crystal & symmetry & case & theory & remark & result & expt. \\
\hline
NaTaBr6 & R-3 & - & DFT-HSE06 & - & computed energy band gap 2.88 eV & - \\
tetragonal Hf$_{2}$Ta$_{2}$Pd & I4/mmm & - & DFT-r2SCAN & - & electric field gradient (EFG) V$_{zz}$ at hafnium nuclei 2.90 ×10²¹ V/m²; Hf-site field-gradient asymmetry parameter 0.00; magnitude of the Hf quadrupole coupling constant 236 MHz; highest Hf NQR frequency 50.7 MHz; electric field gradient (EFG) V$_{zz}$ at tantalum nuclei 18.2 ×10²¹ V/m²; Ta-site field-gradient asymmetry parameter 0.00 & - \\
tetragonal NiPdPtAu & P4mm & - & r²SCAN+SOC & - & magnetization due to electron spin 0.32 T & - \\
triclinic CsC$_{2}$N$_{7}$O$_{6}$ & P$\bar{1}$ & - & DFT-r2SCAN & - & electronic band gap at the r2SCAN level without SOC 2.60 eV & - \\
cubic ScZrRhIr & F$\bar{4}$3m & - & DFT-r2SCAN & - & density of states at the Fermi level with spin-orbit coupling 0.64 per eV per atom; cohesive energy per atom with spin-orbit coupling (SOC) 6.30 eV/atom & - \\
tetragonal ordered Ba$_{0.2}$Sr$_{0.8}$MoO$_{3}$ & P4/mmm & - & r²SCAN+U & - & mean atomic volume 13.1 A^3/atom & - \\
2H-VSe$_{2}$ & P6$_{3}$/mmc & - & r²SCAN+rVV10 & - & mean atomic volume 20.5 A^3/atom & - \\
CsRbTlInTe2 & Pm & - & PET-OMat-S (machine-learned potential) & - & bulk modulus B 10 GPa & - \\
monoclinic V$_{12}$O$_{29}$ & Pm & - & r²SCAN+U & the magnetic order is undecided & net magnetic moment μ 0.05 μ_B/atom & - \\
monoclinic Sr$_{4}$CrMoO$_{8}$ & C2/m & - & r²SCAN+U & - & shortest Mo–O distance 1.88 Å; shortest Cr–O distance 1.95 Å; shortest Sr–O distance 2.44 Å & - \\
TaNb2Ru & P4/mmm & - & DFT-r2SCAN & - & 5d-projected local density of states at the Fermi level per eV per tantalum atom 0.49; 4d-projected local density of states at the Fermi level per eV per niobium atom 0.36; 4d-projected local density of states at the Fermi level per eV per ruthenium atom 0.34 & - \\
tetragonal MgBeF$_{4}$ & I4$_{1}$/a & - & a hybrid's calculation of manganese's light (HSE06 ΔSCF on r²SCAN+U's structure, scaled to measurement) & - & Mn²⁺ emission energy 2.5 eV & - \\
monoclinic SiBr$_{2}$Cl & C2/m & - & rVV10 & - & lowest optical-branch frequency at the BZ center (negative for an imaginary mode) 22.32 1/cm & - \\
tetragonal Ba$_{6}$Bi$_{3}$O$_{2}$ & I4/mmm & - & r²SCAN+rVV10 & - & density of states at the Fermi level with spin-orbit coupling 0.36 per eV per atom & - \\
W2MoSe6 & P-6m2 & at 1 GPa & GFN1-xTB (tight binding) & - & mean atomic volume 19.3 A^3/atom & - \\
AlB2-type TaB$_{2}$(11$\bar{2}$0) slab & P6/mmm & d$_{slab}$ = 4.6 Å & DFT-r2SCAN & doubtful & WF 5.19 eV & TaB2 (P6/mmm): work function 4.09 eV (298 K) \\
orthorhombic La$_{5}$Zn$_{2}$N$_{2}$ & Ima2 & - & r²SCAN+rVV10 & - & ⟨V$_{Bader}$⟩(La) 26.5 Å³; ⟨V$_{Bader}$⟩(Zn) 37.0 Å³; ⟨V$_{Bader}$⟩(N) 17.5 Å³ & - \\
tetragonal Pb$_{2}$B$_{2}$SiO$_{7}$ & P$\bar{4}$2$_{1}$m & - & DFT-PBEsol & - & hole effective mass (harmonic mean over directions) 1.857 mₑ & - \\
CrB-type ScSi & - & scandium-site titanium, substituted fraction x = 1/14 & r²SCAN-L & doubtful: it includes the strain energy of another functional's geometry & ΔE$_{sub}$ 0.47 eV & - \\
monoclinic Sc$_{2}$V$_{2}$C$_{3}$ & C2/m & - & DFT-r2SCAN & - & enthalpy of formation -0.67 eV/atom & - \\
tetragonal SrGaAlS$_{4}$ & P4/nbm & - & DFT-r2SCAN & - & shortest Al–S distance 2.25 Å; shortest Ga–S distance 2.30 Å; shortest Sr–S distance 3.16 Å & - \\
m-GaTe & - & structure from r2SCAN with the rVV10 vdW correction & G₀W₀@PBE & - & computed energy band gap 1.68 eV & band gap 1.66 eV (layered, 300 K) \\
trigonal SiSe$_{2}$ & P$\bar{3}$m1 & - & the study of doping limits (r²SCAN+rVV10, against HSE06's band edges) & - & E$_{pin}$(p-type) − E$_{VBM}$ -0.17 eV; E$_{C}$ − E$_{F}$ at the n-type doping limit -1.22 eV & - \\
trigonal Al$_{3}$PSb$_{2}$ & P3m1 & - & DFT-HSE06 & - & lowest optical-branch frequency at the BZ center (negative for an imaginary mode) 50.91 1/cm & - \\
Ce2Ni3BeSi4 & P-4m2 & - & DFT-r2SCAN & - & mean atomic volume 15.1 A^3/atom & - \\
rhombohedral Ti$_{4}$Ag$_{9}$C$_{3}$ & R$\bar{3}$m & - & DFT-r2SCAN & - & enthalpy of formation -0.38 eV/atom & - \\
trigonal AcMgOsO$_{6}$ & P312 & - & DFT-r2SCAN & - & avg. Bader charge (Mg) 1.76 e; avg. Bader charge (Ac) 2.42 e; avg. Bader charge (Os) 2.79 e; avg. Bader charge (O) -1.16 e & - \\
Nb$_{2}$Se (100) (C2/m)/SrSnO$_{3}$ (001) (Pnma) stack & - & - & r²SCAN+rVV10 & - & minimum atom–atom distance between film and substrate 2.03 Å; potential step due to the interface dipole -0.10 eV & - \\
triclinic C$_{26}$H$_{18}$Br$_{4}$CuN$_{4}$O$_{2}$ & P$\bar{1}$ & - & r²SCAN+rVV10 shifted to the HSE06 gap & - & static index of refraction (electronic only) 1.94; clamped-ion dielectric permittivity ε(∞) 3.76; refractive index at 589 nm 2.04; double refraction at long wavelengths 0.599; optical birefringence at 589 nm 0.720; direct-transition absorption onset at α = 1 × 10⁴ cm⁻¹ 1.84 eV & - \\
monoclinic RuIrSb$_{6}$ & C2/m & - & r²SCAN+rVV10 & - & computed energy band gap 0.00 eV & - \\
monoclinic Cu$_{3}$(P$_{2}$O$_{7}$)$_{2}$ & P2$_{1}$/c & - & DFT-r2SCAN & - & volume dependence of the magnetic moment, ∂ln m/∂ln V -2.91; bulk modulus of elasticity 35.0 GPa & - \\
orthorhombic Ti$_{2}$SiN$_{4}$ & Pnma & - & DFT-r2SCAN & - & density 4.13 g/cm^3; decomposition energy ΔE$_{d}$ (compound minus competing phases) 162 meV/atom; cohesive energy E$_{c}$ 6.14 eV/atom & - \\